DFT results

We ran DFT-HSE06 on LaHO (space group P4/nmm, #129) and found that its calculated band-gap energy is 3.41 eV.
When the lithium thallium cerium bromide LiTlCe₂Br₈ (space group P2/m, #10) is calculated with r²SCAN+U, the Ce-site μ_spin magnitude (incl. SOC) is 1.00 Bohr magnetons.
We ran r²SCAN+rVV10 on Bi4SeS5 (space group P21/m) (remark: no self-trapped carrier was found) and found that its hole self-trapping energy is 0.00 eV.
When intermetallic Ba₃AgGa₂ (space group Cmmm, #65) is calculated with DFT-r2SCAN, the density is 5.39 g/cc.
When amorphous Si38Al27Ca19B16 oxynitride with 38% N is calculated with r²SCAN+rVV10 (remark: a learned potential made the glass), the phonon heat capacity Cv(500 K) in the harmonic approximation is 0.976 kJ/(kg K) and the phonon heat capacity Cv(600 K) in the harmonic approximation is 1.04 kJ/(kg K).
When C₄H₁₂I₄N₂ (space group P1̄, #2) is calculated with HSE06+D3, the calculated band-gap energy is 2.81 eV.
We ran DFT-PBEsol on In2Al3N5 (space group R3m) (+1% biaxial strain in the (0001) plane) and found that its E_strain is 2.692 meV/atom and its mean biaxial stress (tension positive) is 3.430 GPa.
We ran DFT-r2SCAN on the calcium scandium protactinium sulfide CaSc₂PaS₆ (space group R3, #146) and found that its m*_DOS (electrons) is 8.7 m_e, its effective density of states for electrons at T = 300 K is 6.4e+20 per cm³, its gap to the next-higher conduction band in the same spin channel is 0.04 eV, its exchange splitting between the conduction band minima of the two spin channels is 0.13 eV, its valence-band density-of-states effective mass is 19 m_e and its hole effective density of states (Nv) at 300 K is 2.1e+21 per cm³.
We ran HSE06 + SOC on Cd3Te2S (space group P3m1) and found that its undoped electrical conductivity over relaxation time at 600 K is 0.0030 ×10¹⁸ per Ω m s and its undoped electrical conductivity over relaxation time at 900 K is 0.049 ×10¹⁸ per Ω m s.
When the lithium copper vanadium oxide LiCuV₄O₁₂ (space group C2, #5) is calculated with DFT-r2SCAN, the magnetic moment per atom is 0.11 μB per atom.
When Na₂Cd(SO₄)₂ (space group C2/c, #15) is calculated with DFT-HSE06, the calculated minimum vertical gap between the valence and conduction bands is 6.24 eV and the bandgap calculated with spin–orbit coupling (SOC) is 6.00 eV.
When the cesium iron molybdenum oxide CsFeMo₂O₈ (space group P3̄m1, #164) is calculated with r²SCAN+U, the 5p orbital population per Cs atom (occupied states) is 6.0, the normalized first moment of the occupied Cs 5p projected density of states about the VBM is -5.47 eV, the 3d orbital population per Fe atom (occupied states) is 5.5, the normalized first moment of the occupied Fe 3d projected density of states about the VBM is -5.41 eV, the 4d orbital population per Mo atom (occupied states) is 3.4 and the normalized first moment of the occupied Mo 4d projected density of states about the VBM is -3.41 eV.
When the manganese silicide Mn₅Si (space group P4/mmm, #123) is calculated with DFT-r2SCAN, the mean atomic volume is 13.0 Å³ per atom.
When Mg2VNi3Bi3 (space group Cc) is calculated with DFT-HSE06, the calculated band-gap energy is 0.16 eV.
We ran DFT-PBEsol on Al₃BN₂P₂ (space group P4̄m2, #115) and found that its ΘD (elastic) is 786.5 K.
When electrons in NH4BAsO4F (space group Cc) is calculated with r²SCAN + SOC, the Seebeck coefficient at 900 K and a carrier concentration of 1e+18 cm⁻³ is -583 μV/K, the Seebeck coefficient at 900 K and a carrier concentration of 1e+19 cm⁻³ is -385 μV/K, the Seebeck coefficient at 900 K and a carrier concentration of 1e+20 cm⁻³ is -196 μV/K and the Seebeck coefficient at 900 K and a carrier concentration of 1e+21 cm⁻³ is -59 μV/K.
We ran r²SCAN+rVV10 on C₁₂H₁₅NO₈S (space group P2₁, #4) and found that its average QTAIM atomic volume of C is 7.0 Å^3, its average QTAIM atomic volume of H is 6.6 Å^3, its average QTAIM atomic volume of O is 15.8 Å^3, its average QTAIM atomic volume of N is 10.8 Å^3 and its average QTAIM atomic volume of S is 5.5 Å^3.
We ran DFT-r2SCAN on Y2Au2Sn (space group P4/mbm) (remark: metallic, and in good metals electrons carry most of the heat) and found that its bulk-to-shear modulus ratio is 2.35, its longitudinal acoustic velocity is 3.81 km s⁻¹, its sound velocity vT (shear mode) is 1.98 km s⁻¹, its average speed of sound is 2.22 km s⁻¹, its ΘD is 231 K and its κ_min is 0.53 W m-1 K-1.
We ran DFT-r2SCAN on intermetallic LiNi₄Al₃ (space group P4/mmm, #123) and found that its plasma frequency ωp is 6.03 eV, its rms band velocity at the Fermi level is 6.30 ×10⁵ m/s, its ρλ is 8.77 ×10⁻¹⁶ Ω m², its ωp,min is 6.00 eV, its largest principal value of ωp is 6.08 eV and its product of bulk resistivity and mean free path (ρ0λ) along the optimal axis is 8.68 ×10⁻¹⁶ Ω m².
We ran DFT-r2SCAN on intermetallic Ca₂Zn₂In (space group Immm, #71) and found that its 3d orbital population per Zn atom (occupied states) is 10, its Zn 3d-band center vs. EF (occupied states) is -7.48 eV, its 5s orbital population per In atom (occupied states) is 1.6, its In 5s-band center vs. EF (occupied states) is -5.73 eV, its 5p orbital population per In atom (occupied states) is 3.7 and its In 5p-band center vs. EF (occupied states) is -2.01 eV.
We ran r²SCAN+U on the tantalum vanadium fluoride TaVF₆ (space group R3̄m, #166) and found that its Vzz(Ta) is -14.7 ×10²¹ V/m², its electric field gradient asymmetry η at the tantalum nucleus is 0.00, its magnitude of CQ(Ta) is 1126 MHz, its max. NQR freq. (Ta) is 241 MHz, its Vzz(V) is 0.069 ×10²¹ V/m² and its electric field gradient asymmetry η at the vanadium nucleus is 0.00.
We ran HISS on CrSnO2 (space group P63/mmc) and found that its calculated band-gap energy is 0.00 eV.
When CmZnAsO (space group P4/nmm) is calculated with DFT-r2SCAN, the nearest-neighbour distance d(Cm–O) is 2.32 Å and the shortest Zn–As bond length is 2.55 Å.
We ran r²SCAN+rVV10 on AlB2-type YSi₂(101̄1) on tetragonal Hf₃Si₂(100) and found that its interfacial work of separation is 2.85 J/m², its shortest interatomic distance across the interface is 2.34 Å and its contact potential difference Φ(YSi₂) − Φ(Hf₃Si₂) is 0.207 eV.
When electrons in stannite Ag₂CdGeSe₄ is calculated with r²SCAN + SOC (remark: The undoped crystal's own electrons and holes change the coefficient by 10 μV/K or more up to 10¹⁸ per cm³ at 600 K and up to 10¹⁹ at 900 K, and the second set's often at heavier doping and lower temperature too. Those values hang on the gap, and on giving electrons and holes the same relaxation time. r2SCAN usually makes a gap too narrow. HSE06 gives these bands a gap of 0.81 eV), the (PF/τ)_max (300 K) is 0.92 ×10¹⁰ W/(m K² s), the (PF/τ)_max (600 K) is 2.6 ×10¹⁰ W/(m K² s) and the (PF/τ)_max (900 K) is 6.2 ×10¹⁰ W/(m K² s).
We ran MACE-MPA-0 (machine-learned potential) on the sodium nickel oxide Na₂NiO₂ (space group Immm, #71) and found that its mean atomic volume is 13.4 Å³ per atom. As measured, Na2NiO2 (Cmc21) has a volume of 11.84 Å³/atom (diffraction).
When Sr2MgAl3Ge4 (space group P-4m2) is calculated with DFT-r2SCAN, the ρλ along the worst axis is 111 ×10⁻¹⁶ Ω m².
We ran DFT-r2SCAN on intermetallic Mg₄Pd₃Au₂ (space group C2/m, #12) and found that its CIELAB lightness is 83, its a* coordinate in CIELAB color space is 5, its CIE b* is 9 and its chroma (C*ab) is 11.
We ran HSE06 + SOC on holes in YPd2Bi (space group Fm-3m) and found that its (PF/τ)_max (300 K) is 11 ×10¹⁰ W/(m K² s), its (PF/τ)_max (600 K) is 26 ×10¹⁰ W/(m K² s) and its (PF/τ)_max (900 K) is 32 ×10¹⁰ W/(m K² s).
We ran r²SCAN with HSE06 band edges on sulfur on the oxygen site in lithium uranium oxide Li₄UO₅ (space group I4/m, #87) (site multiplicity 8, Wyckoff letter h, frac. coords 0.09 0.71 0) and found that its number of unpaired electrons (q = +3) is 1, its number of unpaired electrons (q = +2) is 0.00, its number of unpaired electrons (q = +1) is 1 and its number of unpaired electrons (q = 0) is 0.00.
When the lanthanum silver zinc fluoride LaAgZnF₆ (space group P4₂nm, #102) is calculated with DFT-r2SCAN, the ΔE_hull is 128 meV/atom, the atomization energy per atom is 4.51 eV atom⁻¹ and the density is 4.91 g/cc.
We ran DFT-r2SCAN on LaBiO₂S (space group P2₁/m, #11) and found that its mean atomic volume is 20.3 Å³ per atom.